Calculated properties

crystal  symmetry  system  functional  calculated VBM–CBM gap [eV]  expt.
CaB2S4  Cccm  -  HSE06  3.26  -
cotunnite-type lead dibromide  Pnma  -  HSE06  4.00  optical gap 3.93 eV (8 K, two-photon excitation spectroscopy)
orthorhombic AlB4Y  Pbam  -  r²SCAN  0.00  -
rhombohedral carbon diselenide (CSe2)  R-3c  -  HSE06+D3(BJ)  2.79  -
NbWSe5  P21/m  -  r2SCAN+rVV10  0.00  -
monoclinic VZn  P2_1/m  -  r²SCAN  0.00  -
monoclinic Ge2Sc6SiTe3  C2/m  -  HSE06  0.00  -
orthorhombic AsIrTe  Pca2_1  -  LDA  0.72  -
rhombohedral BeHg2Se5Zn2  R3m  -  HSE06  0.87  -
Rb2ZnCrS4  Fddd  -  r2SCAN+rVV10  1.28  -
CaY2Te3  P-3m1  (11-20) surface, 10.9 Å film  HSE06  0.00  -
Ta3Pt  Pm-3n  -  TM  0.00  band gap 0 eV (A15, a metal, no gap)